First-principles data

Ti2PTe2 (R-3m) by HSE06+D3 => calculated energy gap 0.00 eV; vs measured: band gap = 0 eV (rhombohedral tetradymite type, metallic, no gap)
monoclinic C8H12 (C2/c) by r2SCAN+D3(BJ) => cell parameter a 14.51 angstrom, unit-cell parameter b 5.962 angstrom, c-axis length 8.709 angstrom, mass density 1.116 g/cc, mean nearest-neighbour distance 1.126 angstrom, angle between the a and c axes of the conventional cell 121.3 deg; vs measured: b = 6.072 Å (103 K, diffraction, on the paper's own axes)
monoclinic Np2CrTl3S6 (C2/m) by r²SCAN => energy above the convex hull 55 meV per atom, energy of cohesion 4.27 eV/atom, mass density 7.26 g/cc, formation energy per atom including spin-orbit coupling -1.170 eV/atom
orthorhombic Rh4NbTi3 (Pmma) by r²SCAN => ratio of absorption cross-section to particle volume for a small sphere suspended in water at wavelengths of 400 to 700 nm 11 μm²/μm³, ratio of absorption cross-section to particle volume for a small sphere suspended in water at wavelengths of 700 to 1350 nm 4.6 μm²/μm³
monoclinic Sr2Na3SbO6 (C2/m) by PBE0 => calculated energy gap 4.76 eV
orthorhombic Mo2NbZrSi2 (Pmn2_1) by HSE06 => average volume per atom 15.9 Å³ per atom
monoclinic WCrO3 (P2_1/c), T = 300 K by r2SCAN+U => κL along a in a single 100 nm grain 5.7 W m-1 K-1, κL along b in a single 100 nm grain 6.3 W m-1 K-1, intragrain lattice thermal conductivity along c for a grain size of 100 nm 5.9 W m-1 K-1
trigonal Zr6CsO6N3 (P-31m) by r²SCAN => magnetization M 0.00 μB/atom
monoclinic CuRbTe (C2/m) by r2SCAN+rVV10 => calculated SOC-corrected minimum direct gap 1.00 eV
tetragonal NiZr4P (P4/mcc), Vac_Ni⁰ center, Ni-rich growth conditions by r²SCAN => E_f 2.02 eV
In2PaBr4Cl2 (C2/m) by r2SCAN+rVV10 => EFG Vzz (In) -1.46 ×10²¹ V/m², ηQ(In) 0.22, In NQCC (absolute value) 27.3 MHz, highest In NQR frequency 4.53 MHz, EFG Vzz (Br) -5.46 ×10²¹ V/m², ηQ(Br) 0.38
BaSn2O3 (Pnn2) by r²SCAN => non-SOC r2SCAN band gap 0.90 eV
rhombohedral AlTi2N (R-3m), (10-14) surface, Ti termination above AlN by r²SCAN => work function 3.74 eV
ThCr2Si2-type Co2SrSi2 by r²SCAN => Sr 4d contribution to N(EF) in states per eV per Sr atom 0.22, Co 3d contribution to N(EF) in states per eV per Co atom 0.39, Si 3p contribution to N(EF) in states per eV per Si atom 0.20
Mg3TeSe2 (Cc), Se vacancy, site 4a at 0.39 0.25 0.63 by r2SCAN+rVV10 with HSE06 band edges (remark: further charges may be stable) => transition level (2+/0) above Ev 1.58 eV, transition level (2+/0) below Ec 1.66 eV, acceptor level (0/1-) above Ev 3.08 eV, acceptor level (0/1-) below Ec 0.17 eV
tetragonal MoO2(100)/rhombohedral TlSbTe2(11-20) by r2SCAN+rVV10 => shortest nearest-neighbor distance across the interface 2.72 angstrom, dipole-induced potential shift at the interface 1.65 eV
triclinic C9H11NO6S (P-1) by r2SCAN+rVV10 => energy above the convex hull 162 meV per atom, energy of cohesion 4.81 eV/atom, mass density 1.73 g/cc
tetragonal GaMn2MoN (P4/mmm) by r²SCAN => maximum ρλ over the transport axes 33.1 ×10⁻¹⁶ Ω m²
cubic Ga12PdEr4 (Im-3m) by r²SCAN => compression modulus 90 GPa
ZrW2MoSe3S5 (Pm), +0.5% uniaxial strain along [100] by r2SCAN+D3(BJ) => longest Zr bond length in the first coordination shell 2.691 angstrom, average lateral strain -0.091 %
rhombohedral ordered Rb1.5Li1.5Sb (R-3m) by HSE06 => calculated energy gap 1.63 eV
orthorhombic SrCs2Br4 (Cmce) by r2SCAN+rVV10 => energy above the convex hull 39 meV per atom, energy of cohesion 3.54 eV/atom, mass density 3.64 g/cc
amorphous Ti70Pb30 oxide by r2SCAN with HSE06's shift (remark: a learned potential made the glass) => calculated Tauc gap 3.66 eV, refractive index at a wavelength of 633 nm 2.400
IrAuIn3 (P2) by r²SCAN => average volume per atom 22.5 Å³ per atom
orthorhombic Mg2BiLi3O6 (Fddd) by r2SCAN+rVV10 => mass density 5.29 g/cc, signed distance to the hull of all other phases (positive above) -7 meV per atom, energy of cohesion 4.50 eV/atom
monoclinic LaTeO4F (C2/m) by PBEsol => E_form -2.12 eV/atom
zircon-type LuVO4 (I41/amd) by PBEsol => static k value 12.1
monoclinic CrRaTeO6 (C2) by r²SCAN => EFG Vzz (Ra) -29.4 ×10²¹ V/m², ηQ(Ra) 0.15, EFG Vzz (Cr) -7.66 ×10²¹ V/m², ηQ(Cr) 0.08, Cr NQCC (absolute value) 27.8 MHz, highest Cr NQR frequency 13.9 MHz
cubic GaRuNiZr (F-43m) by r²SCAN => plasma frequency 3.92 eV, Fermi velocity vF (rms) 3.84 ×10⁵ m/s, product of electrical resistivity ρ and carrier mean free path λ 13.3 ×10⁻¹⁶ Ω m², degree of transport spin polarisation 40 %
Ca3Zn4Si4 (Immm) by r²SCAN (remark: metallic, and in good metals electrons carry most of the heat) => bulk-to-shear modulus ratio 1.35, speed of sound (longitudinal) 5.99 km/s, S-wave velocity VS 3.65 km/s, Debye sound velocity vD 4.03 km/s, Debye temperature TD 446 K, minimum lattice thermal conductivity 1.0 W m-1 K-1
orthorhombic BaAu2P4(001)/monoclinic Y2SiO5(20-1) by r2SCAN+rVV10 => shortest nearest-neighbor distance across the interface 1.63 angstrom
monoclinic ZnNa2KF6 (P2_1/c) by r²SCAN => average volume per atom 13.9 Å³ per atom